DFT results

beta-tin (I41/amd, no. 141), (001) plane strained biaxially by +1.6%; r2SCAN (remark: without LO-TO splitting); top zone-centre optical mode 116 cm-1; vs experimental value: Sn (β-Sn, I41/amd): highest zone-centre phonon 126.6 cm⁻¹ (Γ5 mode, zero-pressure value of fit to pressure data, Raman spectroscopy)
Na4Al3Si3O12Cl (P-43n, no. 218); r2SCAN (remark: without LO-TO splitting); top zone-centre optical mode 1080 cm-1
KCdP (P4/nmm, no. 129); PBEsol (remark: without LO-TO splitting); top zone-centre optical mode 254 cm-1
MgHgS2 (P-4m2), on the lattice of CdHgS2; PBEsol (remark: without LO-TO splitting); top zone-centre optical mode 312 cm-1
CsCl-type cesium bromide (Pm-3m, no. 221); PBEsol (remark: without LO-TO splitting); top zone-centre optical mode 69 cm-1; vs experimental value: highest zone-centre phonon 76.39 cm⁻¹ (measured phonon dispersion)
Pb2CO2 (I-4m2, no. 119); MACE-MPA-0+D3(BJ) (machine-learned potential) (remark: without LO-TO splitting); top zone-centre optical mode 512 cm-1
zinc-blende AlP (F-43m), +2.25% shear strain between [001] and [110]; PBEsol (remark: without LO-TO splitting); top zone-centre optical mode 437 cm-1; vs experimental value: unstrained AlP (zincblende, F-43m): zone-centre TO phonon 439.4 cm⁻¹ (single crystal)
RuWN (P4/nmm, no. 129); PET-MAD-S 1.6 (machine-learned potential) (remark: without LO-TO splitting); top zone-centre optical mode 684 cm-1
BaSrTi2N4 (P4mm, no. 99); r2SCAN (remark: without LO-TO splitting); top zone-centre optical mode 808 cm-1
Hf2RuC (P63/mmc, no. 194); MACE-MPA-0 (machine-learned potential) (remark: without LO-TO splitting); top zone-centre optical mode 457 cm-1
In3GaAs3Bi (Amm2, no. 38); r2SCAN+D3(BJ)-ATM (remark: without LO-TO splitting); top zone-centre optical mode 215 cm-1
Ti2TaRu3 (P4/mmm, no. 123); PET-OMat-S (machine-learned potential) (remark: without LO-TO splitting); top zone-centre optical mode 309 cm-1
Li3BiF6 (Fm-3m, no. 225); HSE06 (remark: without LO-TO splitting); top zone-centre optical mode 587 cm-1
lithium thulium oxide (Pnma, no. 62); r2SCAN (remark: without LO-TO splitting); top zone-centre optical mode 697 cm-1
AlBP2 (R3m); PET-MAD-S 1.6 (machine-learned potential) (remark: without LO-TO splitting); top zone-centre optical mode 712 cm-1
PbSn4Se5 (I4/mmm, no. 139); PET-MAD-S 1.6 (machine-learned potential) (remark: without LO-TO splitting); top zone-centre optical mode 149 cm-1